Calculated properties

Compound	Space group	Case	experimental value	Method	Superconducting temperature by isotropic Eliashberg theory in r2SCAN, with any correction for spin-orbit coupling [K]	Superconducting temperature by anisotropic Eliashberg theory in r2SCAN, with any correction for spin-orbit coupling [K]	Electron-phonon coupling λ	Logarithmic mean energy of the phonons that couple [meV]	Sommerfeld coefficient γ in r2SCAN, with any correction for spin-orbit coupling [mJ/(mol K²)]	London penetration depth without defects in r2SCAN, with any correction for spin-orbit coupling [nm]
PdBi2	I4/mmm	spin-orbit: if heavy	Sommerfeld coefficient = 7.38 mJ/(mol K²) (at a low temperature, by relaxation calorimetry, on a single crystal); PdBi2 (alpha, monoclinic centrosymmetric, C2/m): electron–phonon coupling constant = 0.54 (single crystal, by McMillan's formula, heat capacity with McMillan analysis)	Eliashberg theory (on r²SCAN's linear response, with PBEsol's spin-orbit correction)	6.5	6.7	1.70	4.4	10.04	67